First-principles data

In the lab, NbC (Fm-3m) shows a linear thermal expansion coefficient of 6.5 10⁻⁶/K (face-centred cubic, 293 to 1273 K), a heat capacity of 36.8 J/(mol K) (B1) and a standard entropy of 34.98 J/(mol K) (single crystal, 298 K). PBEsol predicts that rock-salt NbC in Fm-3m has a mean linear thermal expansion coefficient at 300 K of 5.350 10⁻⁶/K, a mean Grüneisen parameter at 300 K of 1.855, a heat capacity at constant pressure at 300 K of 37.24 J/(mol K) and an entropy at 298.15 K of 33.96 J/(mol K).
PBEsol gives SrPd5 in P6/mmm a lowest optical phonon at the zone centre (negative if imaginary) of 64.34 cm⁻¹, a mean linear thermal expansion coefficient at 300 K of 10.89 10⁻⁶/K, a mean Grüneisen parameter at 300 K of 1.855, a heat capacity at constant pressure at 300 K of 150.12 J/(mol K) and an entropy at 298.15 K of 236.88 J/(mol K).
PET-OMAD-S (machine-learned potential) gives C15 CaPd2 in Fd-3m a lowest optical phonon at the zone centre (negative if imaginary) of 53.80 cm⁻¹, a mean linear thermal expansion coefficient at 300 K of 12.91 10⁻⁶/K, a mean Grüneisen parameter at 300 K of 1.866, a heat capacity at constant pressure at 300 K of 73.32 J/(mol K) and an entropy at 298.15 K of 113.25 J/(mol K).
As measured, SrO (Fm-3m) has a linear thermal expansion coefficient of 13.3 10⁻⁶/K (273 to 1473 K), a Grüneisen parameter of 1.743 (rock salt, 298 K, thermodynamic, from expansion, bulk modulus and heat capacity), a heat capacity of 10.67 cal/(mol K) (298 K) and a standard entropy of 55.5 J/(mol K) (cubic, 298 K). PBEsol gives rock-salt SrO a mean linear thermal expansion coefficient at 300 K of 12.79 10⁻⁶/K, a mean Grüneisen parameter at 300 K of 1.639, a heat capacity at constant pressure at 300 K of 45.74 J/(mol K) and an entropy at 298.15 K of 54.66 J/(mol K).
PET-OMAD-S (machine-learned potential) gives TlBiSe2 in R-3m a lowest optical phonon at the zone centre (negative if imaginary) of 44.84 cm⁻¹, a mean linear thermal expansion coefficient at 300 K of 20.35 10⁻⁶/K, a mean Grüneisen parameter at 300 K of 1.656, a heat capacity at constant pressure at 300 K of 101.20 J/(mol K) and an entropy at 298.15 K of 205.56 J/(mol K).
self-consistent phonons (a learned potential corrected by r²SCAN, on DFT's structure as the potential relaxed it when warm) predicts that alpha-Zn2BaP2 (temperature: 300) has a vibrational entropy at 300 K by SCPH in a potential corrected to r2SCAN of 167.5 J/(mol K) and a temperature from which it is stable by SCPH in a potential corrected to r2SCAN of 0.0 K.
PBEsol, quasi-harmonic to first order, at constant pressure gives Ag7Li in #225 a heat capacity at constant pressure at 300 K by PBEsol of 200.0 J/(mol K).
harmonic phonons (r²SCAN, with PBEsol's Born charges) predicts that Cu2CdB2O6 in P21/c has a vibrational entropy at 298 K by r2SCAN of 206 J/(mol K), a lowest phonon among the waves that double the cell (negative if imaginary) by r2SCAN of 19 cm⁻¹, a highest phonon at Γ without the LO shift by r2SCAN of 1519 cm⁻¹, a mean phonon frequency by r2SCAN of 483 cm⁻¹, a zero-point energy by r2SCAN of 89.7 meV per atom and a most imaginary phonon (negative, or 0 if there is none) by r2SCAN of 0 cm⁻¹.
PBEsol gives Hf2TaC2N in P-3m1 an entropy at 298.15 K of 122.16 J/(mol K).
When OsO2 (P42/mnm) at ambient pressure is measured, the heat capacity is 13.646 cal/(mol K) (298 K) and the standard entropy is 12.4 cal/(mol K) (298 K). When OsO2 (rutile, P42/mnm) at ambient pressure is measured, the linear thermal expansion coefficient is 0 10⁻⁶/K (along c, 298 K). PET-OMAD-S (machine-learned potential) gives OsO2 in #136 (pressure: 5 GPa) a lowest optical phonon at the zone centre (negative if imaginary) of 155.8 cm⁻¹, a mean linear thermal expansion coefficient at 300 K of 1.645 10⁻⁶/K, a mean Grüneisen parameter at 300 K of 0.518, a heat capacity at constant pressure at 300 K of 53.40 J/(mol K) and an entropy at 298.15 K of 52.11 J/(mol K).
PBEsol predicts that CsCl-type NiBe has a mean linear thermal expansion coefficient at 300 K of 9.871 10⁻⁶/K, a mean Grüneisen parameter at 300 K of 1.542, a heat capacity at constant pressure at 300 K of 39.90 J/(mol K) and an entropy at 298.15 K of 36.22 J/(mol K).
In experiments on AuRb3Ge4 (Pmmn), the volume is 32.68 Å³/atom (diffraction). PET-OMat, anharmonic (SCPH), at 300 K, on a structure that the potential relaxed and DFT didn't predicts that AuRb3Ge4 in #59 (temperature: 300) has a volume at 300 K by SCPH in a learned potential of 35.31 Å³ per atom and a vibrational entropy at 300 K by SCPH in a learned potential of 402.4 J/(mol K).
PET-OMAD-S (machine-learned potential) predicts that Na5Mg in P-62m has a mean linear thermal expansion coefficient at 300 K of 47.06 10⁻⁶/K, a mean Grüneisen parameter at 300 K of 1.169, a heat capacity at constant pressure at 300 K of 153.72 J/(mol K) and an entropy at 298.15 K of 267.06 J/(mol K).
Measurements on TaC (Fm-3m) find a linear thermal expansion coefficient of 6.6 10⁻⁶/K (293 to 1273 K), a heat capacity of 8.79 cal/(mol K) (298 K) and a standard entropy of 10.1 cal/(mol K) (298 K). PBEsol gives rock-salt TaC in Fm-3m a mean linear thermal expansion coefficient at 300 K of 5.421 10⁻⁶/K, a mean Grüneisen parameter at 300 K of 2.008, a heat capacity at constant pressure at 300 K of 37.40 J/(mol K) and an entropy at 298.15 K of 41.78 J/(mol K).
a learned potential, quasi-harmonic to first order, at constant pressure, on a structure that the potential relaxed and DFT didn't gives LiCu4P2 in P42/mnm a heat capacity at constant pressure at 300 K by a learned potential of 164.5 J/(mol K).
Experiment gives CdTe (F-43m) a linear thermal expansion coefficient of 4.9 10⁻⁶/K (300 K), a Grüneisen parameter of 0.52 (high-temperature value, thermal expansion), a heat capacity of 49.2 J/(mol K) (cubic, 300 K) and a standard entropy of 100 J/(mol K) (single crystal, 298 K). PBEsol predicts that cubic CdTe has a mean linear thermal expansion coefficient at 300 K of 5.268 10⁻⁶/K, a mean Grüneisen parameter at 300 K of 0.557, a heat capacity at constant pressure at 300 K of 48.82 J/(mol K) and an entropy at 298.15 K of 95.02 J/(mol K).
r²SCAN, harmonic gives Ho2NiAl3 in R-3m (element: Ni) a ratio of the lowest phonon gap's upper edge to its lower (1 if there is no gap) by r2SCAN of 1.11, a zero-point energy by r2SCAN of 33.9 meV per atom, a vibrational entropy at 298 K by r2SCAN of 195.0 J/(mol K), a mean frequency of Ni's vibrations by r2SCAN of 121 cm⁻¹, a mean force constant of Ni by r2SCAN of 54 N/m and a root-mean-square displacement of Ni along one axis at 0 K by r2SCAN of 0.05 Å.
Experiment gives Al3Ti (I4/mmm) a linear thermal expansion coefficient of 14 10⁻⁶/K and a heat capacity of 98.38 J/(mol K) (298 K). PBEsol gives D022 Al3Ti a lowest optical phonon at the zone centre (negative if imaginary) of 202.6 cm⁻¹, a mean linear thermal expansion coefficient at 300 K of 10.54 10⁻⁶/K, a thermal expansion coefficient across the c axis at 300 K of 10.59 10⁻⁶/K, a thermal expansion coefficient along the c axis at 300 K of 10.46 10⁻⁶/K, a mean Grüneisen parameter at 300 K of 1.493 and a heat capacity at constant pressure at 300 K of 89.92 J/(mol K).
PBEsol, harmonic gives LiPF6 in R-3 a ratio of the lowest phonon gap's upper edge to its lower (1 if there is no gap) by PBEsol of 1.89, a zero-point energy by PBEsol of 72.7 meV per atom and a vibrational entropy at 298 K by PBEsol of 162.4 J/(mol K).
Experimentally, Li2O (Fm-3m) has a linear thermal expansion coefficient of 33.6 10⁻⁶/K (298 to 1273 K), a heat capacity of 54.09 J/(mol K) (298.15 K, evaluated compilation) and a standard entropy of 37.6 J/(mol K) (298 K). PBEsol gives antifluorite Li2O a lowest optical phonon at the zone centre (negative if imaginary) of 444.8 cm⁻¹, a mean linear thermal expansion coefficient at 300 K of 20.18 10⁻⁶/K, a mean Grüneisen parameter at 300 K of 1.393, a heat capacity at constant pressure at 300 K of 53.76 J/(mol K) and an entropy at 298.15 K of 36.87 J/(mol K).
When Be (P63/mmc) is measured, the linear thermal expansion coefficient is 11.2 10⁻⁶/K (293 K, selected literature value), the linear thermal expansion coefficient is 12.4 10⁻⁶/K (in the basal plane, 300 K), the linear thermal expansion coefficient is 11 10⁻⁶/K (A3, single crystal, along c), the Grüneisen parameter is 1.18 (from cV/beta extrapolated to 0 K) and the heat capacity is 16.45 J/(mol K) (standard conditions). PET-OMAD-S (machine-learned potential) gives Be in #194 a lowest optical phonon at the zone centre (negative if imaginary) of 466.4 cm⁻¹, a mean linear thermal expansion coefficient at 300 K of 12.82 10⁻⁶/K, a thermal expansion coefficient across the c axis at 300 K of 13.91 10⁻⁶/K, a thermal expansion coefficient along the c axis at 300 K of 10.63 10⁻⁶/K, a mean Grüneisen parameter at 300 K of 1.380 and a heat capacity at constant pressure at 300 K of 15.92 J/(mol K).
In the lab, Ir (Fm-3m) shows a linear thermal expansion coefficient of 6.8 10⁻⁶/K (293 K), a Grüneisen parameter of 1.97, a heat capacity of 25 J/(mol K) (fcc, 298 K) and a standard entropy of 36.4 J/(mol K) (fcc, 298 K). PET-OMAD-S (machine-learned potential) predicts that fcc Ir has a mean linear thermal expansion coefficient at 300 K of 6.945 10⁻⁶/K, a mean Grüneisen parameter at 300 K of 2.843, a heat capacity at constant pressure at 300 K of 24.31 J/(mol K) and an entropy at 298.15 K of 34.24 J/(mol K).
Measurements on Na2C2O4 (P21/c) find a heat capacity of 130 J/(mol K) (281 K, quoted from the NIST WebBook). a learned potential, harmonic, at constant volume, on a structure that the potential relaxed and DFT didn't predicts that Na2C2O4 in #141 has a harmonic heat capacity at 298 K by a learned potential of 130.4 J/(mol K).
PBEsol predicts that InSc2N3 in #139 has an entropy at 298.15 K of 111.66 J/(mol K).